Computed values

Calculations on cubic FeCoAs (F-43m, no. 216) with r2SCAN meta-GGA yield a nearest neighbours (Co–As) of 2.38 Å and a nearest neighbours (Fe–Co) of 2.38 Å. With rev-vdW-DF2, we obtain for monoclinic W<sub>4</sub>Se<sub>5</sub>Te<sub>3</sub> (Cm, no. 8) (+1.2% axial strain in the [010] direction) a hole mass (harmonic mean over directions) of 1.056 m_e, an energy relative to the unstrained cell of 1.493 meV/atom and a uniaxial stress, positive in tension of 1.793 GPa. Calculations on a (1 1 8)-oriented surface of tetragonal Mg<sub>6</sub>Cd<sub>2</sub>SeS<sub>7</sub> (P-4m2, no. 115) with r2SCAN meta-GGA yield a surface ionization energy of 6.10 eV. With r2SCAN meta-GGA, we obtain for tetragonal TiPd<sub>2</sub> (I4/mmm, no. 139) (+1% axial strain in the [100] direction) a lowest optical phonon at the zone centre (negative if imaginary) of 135.9 cm⁻¹. With DFT (PBEsol), we obtain for FeB-type MnB (Pnma) a density of states within about 0.2 eV of the Fermi level of 0.608 states/eV per atom, a spin polarisation near the Fermi level of 31.99 % and a largest spin moment on one atom of 1.762 μB. Calculations on NiGa on InAlP2(110) with r²SCAN with HSE06 band edges (remark: this method failed a lab check: a barrier's change between two contacts on one III–V crystal; this method failed a lab check: a barrier's change between two nitrides or other such compounds on Si or Ge) yield an electron barrier of 1.01 eV and a hole barrier of 1.23 eV. With r²SCAN with spin–orbit coupling, we obtain for monoclinic IrSiS (P2<sub>1</sub>/c, no. 14) (remark: The undoped crystal's own electrons and holes change the coefficient by 10 μV/K or more up to 10¹⁸ per cm³ at 900 K, and the second set's often at heavier doping and lower temperature too. Those values hang on the gap, and on giving electrons and holes the same relaxation time. r2SCAN usually makes a gap too narrow. HSE06 gives these bands a gap of 1.75 eV) a undoped conductivity over relaxation time (600 K) of 6.9e-05 ×10¹⁸ per Ω m s and a undoped conductivity over relaxation time (900 K) of 0.0073 ×10¹⁸ per Ω m s. Calculations on a neutral S monovacancy in tetragonal ZnCoS<sub>2</sub> (I-42d, no. 122) with r2SCAN meta-GGA yield a change of the net moment by a vacancy of 0.00 μB. Calculations on the Au self-interstitial in orthorhombic Au<sub>2</sub>O(SeO<sub>3</sub>)<sub>2</sub> (Pba2, no. 32) (chemical potentials set by the host's decomposition products) with r²SCAN+rVV10 with HSE06 band edges yield a formation energy with Fermi level at valence band top (charge +1) of 0.07 eV, a formation energy with Fermi level at valence band top (charge 0) of 2.33 eV and a formation energy with Fermi level at valence band top (charge -1) of 5.01 eV. Calculations on interstitial Lu in Lu3Ga5O12 (Ia-3d) with r²SCAN with HSE06 band edges yield a transition level above valence band (+1/0) of 5.18 eV and a transition level below conduction band (+1/0) of 0.02 eV. With r²SCAN+rVV10 with HSE06 band edges, we obtain for P-4m2 AlInAs2(112) [zincblende (110)] on R32 Ga7Te10(01-12) a valence offset (film less substrate) of 0.14 eV and a conduction offset (film less substrate) of 0.05 eV. With r²SCAN+rVV10 shifted to the HSE06 gap, we obtain for triclinic C<sub>10</sub>H<sub>13</sub>Cl<sub>2</sub>N<sub>3</sub>O<sub>4</sub> (P-1, no. 2) a refractive index at long wavelengths of 1.74, an electronic permittivity of 3.04, a refractive index at 589 nm of 1.79, a birefringence at long wavelengths of 0.300, a birefringence at 589 nm of 0.345 and a Abbe number of 24. Calculations on hexagonal Pr<sub>3</sub>WO<sub>6</sub>(BO<sub>3</sub>) (P6<sub>3</sub>, no. 173) with r2SCAN meta-GGA yield a mean electron effective mass of 3.40 m_e. With HSE06 hybrid DFT, we obtain for the (010) surface of CaSnO3 (Pnma) (ending in CaO over O, from the bulk band edges) a surface ionization energy of 5.95 eV. Measurements on CaSnO3 (Pnma) find a surface ionisation energy of 8.305 eV (film, 12 nm, in situ UPS). Calculations on H in an interstitial position in tetragonal Zr<sub>3</sub>SiO<sub>8</sub> (I-42m, no. 121) with HSE06 hybrid DFT yield a transition level above valence band (+1/-1) of 4.20 eV and a transition level below conduction band (+1/-1) of 1.46 eV. Calculations on Fe3CoAl4 (I4/mmm) (double counting: fixed, bands: pbesol, kelvin: 600) with PBEsol+DMFT at 600 K with a fixed double counting yield a magnetic ions' share of the states at the poorer edge of the gap by DMFT, taken as 0 if there is no gap or a wide band sets it of 0.00 %. With r²SCAN+U, we obtain for triclinic Li<sub>3</sub>NiAl<sub>2</sub>O<sub>6</sub> (P-1, no. 2) an electron density of states mass of 10 m_e, an effective density of conduction states at 300 K of 8.4e+20 per cm³, a distance to the next conduction band of its spin of 1.44 eV, a hole mass of 2.5 m_e, a hole density of states mass of 3.6 m_e and an effective density of valence states at 300 K of 1.7e+20 per cm³. With r²SCAN shifted to the HSE06 gap, we obtain for triclinic AsP<sub>2</sub>O<sub>7</sub> (P1, no. 1) a refractive index at 589 nm (at 53° from b) of 1.73, a refractive index at 589 nm (at 37° from b) of 1.74 and a refractive index at 589 nm (at 26° from c) of 1.76. With v2-sregTM, we obtain for monoclinic Ag<sub>2</sub>Sc<sub>2</sub>Te<sub>3</sub>Se (Pc, no. 7) a hole mass (harmonic mean over directions) of 1.246 m_e. Calculations on tetragonal Ca<sub>2</sub>AgAu<sub>3</sub>Ge<sub>4</sub> (P-4m2, no. 115) with r2SCAN meta-GGA yield an interband ε2 (3 eV) of 11 and an interband ε2 (5 eV) of 6.3. Calculations on tetragonal KPu<sub>2</sub>F<sub>6</sub> (I4/mmm, no. 139) with r²SCAN+U yield a spin polarisation of current of 100 %. With r2SCAN meta-GGA, we obtain for orthorhombic Ca<sub>5</sub>Zr<sub>3</sub>F<sub>22</sub> (P2<sub>1</sub>2<sub>1</sub>2, no. 18) a formation energy of -4.18 eV/atom. With r2SCAN meta-GGA, we obtain for monoclinic La<sub>2</sub>Ni<sub>2</sub>Ge<sub>2</sub>C (C2/m, no. 12) a field gradient Vzz (C) of -1.88 ×10²¹ V/m² and a field gradient's asymmetry (C) of 0.34. With r2SCAN meta-GGA, we obtain for rhombohedral niobium gallium carbide (R-3m, no. 166) a reflectance (450 nm) of 51 %, a reflectance (550 nm) of 50 %, a reflectance (633 nm) of 50 % and a reflectance (650 nm) of 50 %. With r2SCAN meta-GGA, we obtain for EuTaO4 (P2/c) (at 300 K) a frequency below which heat is carried in 100 nm grains (50%) of 83 cm-1 and a frequency below which heat is carried in 100 nm grains (90%) of 345 cm-1. Calculations on rhombohedral Rb<sub>3</sub>H<sub>6</sub>TeO<sub>6</sub>Cl<sub>3</sub> (R-3c, no. 167) with r2SCAN meta-GGA (remark: has imaginary modes) yield an electronic permittivity of 2.42, a refractive index of 1.55, a birefringence of 0.013, a reflectance below the gap of 0.047, an electronic polarisability of 24.8 Å³ per formula unit and a highest polar longitudinal frequency of 3440 cm-1. Calculations on hexagonal RbSnIO<sub>6</sub> (P6<sub>3</sub>22, no. 182) (at a temperature of 600 K) with r2SCAN meta-GGA yield a lattice thermal conductivity (a) of 3.1 W/(m K), a lattice thermal conductivity (b) of 3.1 W/(m K) and a lattice thermal conductivity (c) of 0.63 W/(m K). Calculations on trigonal MgIr<sub>2</sub>Zn<sub>3</sub>Ge<sub>2</sub> (P3m1, no. 156) with r2SCAN meta-GGA yield a wavelength (dip in reflectance) of 500 nm and a reflectance (dip in reflectance) of 45 %. Calculations on orthorhombic TmNiAl<sub>2</sub> (Cmcm, no. 63) with r2SCAN meta-GGA yield a volume of 17.0 Å³/atom. Calculations on tetragonal YCoNiGe<sub>2</sub> (I-4m2, no. 119) with r2SCAN meta-GGA yield a states at the Fermi level of 0.40 per eV per atom. With HSE06+D3, we obtain for C10H8BCl2N2 (P-1) (at 4 GPa) a volume of 9.3 Å³/atom. In experiments on C10H8BCl2N2 (P-1) at ambient pressure, the volume is 11.18 Å³/atom (100 K, diffraction). With r2SCAN meta-GGA, we obtain for rhombohedral Sc<sub>4</sub>SeS<sub>2</sub> (R-3m, no. 166) a bulk modulus of 86 GPa.